Simulation summary

| formula | symmetry | functional | result | experimental value |
|---|---|---|---|---|
| HgBr2·H2O | Cmc21 | r²SCAN+rVV10 shifted to the HSE06 gap | refractive index at long wavelengths 1.80; electronic permittivity 3.24; refractive index at 589 nm 1.85; birefringence at long wavelengths 0.447; birefringence at 589 nm 0.508; Abbe number 23 | - |
| Tl2PbI4 | C2/m | r²SCAN shifted to the HSE06 gap + SOC | refractive index at long wavelengths 2.61; electronic permittivity 6.80; refractive index at 589 nm 3.07; birefringence at long wavelengths 0.103; birefringence at 589 nm 0.193; onset of direct absorption at 1 per μm 2.05 eV | - |
| K3PaS8 | I-42m | r²SCAN+rVV10 shifted to the HSE06 gap | refractive index at long wavelengths 2.16; electronic permittivity 4.67; refractive index at 589 nm 2.32; birefringence at long wavelengths 0.228; birefringence at 589 nm 0.246; onset of direct absorption at 1 per μm 2.75 eV | - |
| GdO(OH) | P21/m | r²SCAN shifted to the HSE06 gap | refractive index at long wavelengths 1.88; electronic permittivity 3.53; refractive index at 589 nm 1.91; birefringence at long wavelengths 0.050; birefringence at 589 nm 0.053; Abbe number 47 | - |
| SrGd2Al2O7 | I4/mmm | r²SCAN shifted to the HSE06 gap | refractive index at long wavelengths 1.94; electronic permittivity 3.75; refractive index at 589 nm 1.96; birefringence at long wavelengths 0.026; birefringence at 589 nm 0.026; Abbe number 52 | - |
| ZnTiF6 | Fm-3m | r²SCAN shifted to the HSE06 gap | refractive index at long wavelengths 1.51; electronic permittivity 2.28; refractive index at 589 nm 1.52; Abbe number 49; onset of direct absorption at 1 per μm 6.68 eV; computed onset above band gap 0.00 eV | - |
| NbVO5 | Pnma | r²SCAN shifted to the HSE06 gap | refractive index at long wavelengths 2.12; electronic permittivity 4.49; refractive index at 589 nm 2.23; birefringence at long wavelengths 0.024; birefringence at 589 nm 0.024; Abbe number 14 | - |
| glaserite-type K3LuV2O8 | - | r²SCAN shifted to the HSE06 gap | refractive index at long wavelengths 1.84; electronic permittivity 3.39; refractive index at 589 nm 1.88; birefringence at long wavelengths 0.068; birefringence at 589 nm 0.071; Abbe number 29 | - |
| cubic perovskite CsPbF3 | - | r²SCAN shifted to the HSE06 gap + SOC | refractive index at long wavelengths 1.73; electronic permittivity 3.00; refractive index at 589 nm 1.79; onset of direct absorption at 1 per μm 2.76 eV; computed onset above band gap 0.07 eV; onset of direct absorption at 10 per μm 4.35 eV | refractive index 1.599 (powder, at 589 nm, grain immersion) |
| LiZr2N3 | Immm | r²SCAN shifted to the HSE06 gap | refractive index at long wavelengths 2.85; electronic permittivity 8.10; refractive index at 589 nm 3.14; birefringence at long wavelengths 0.198; birefringence at 589 nm 0.291; onset of direct absorption at 1 per μm 2.55 eV | - |
| β-TaON | - | r²SCAN shifted to the HSE06 gap | refractive index at long wavelengths 2.68; electronic permittivity 7.16; refractive index at 589 nm 2.81; birefringence at long wavelengths 0.194; birefringence at 589 nm 0.240; Abbe number 17 | - |
| Ag2In2Se3S | C2 | r²SCAN+rVV10 shifted to the HSE06 gap | refractive index at long wavelengths 2.68; electronic permittivity 7.16; refractive index at 589 nm 2.87; birefringence at long wavelengths 0.037; birefringence at 589 nm 0.157; onset of direct absorption at 1 per μm 1.29 eV | - |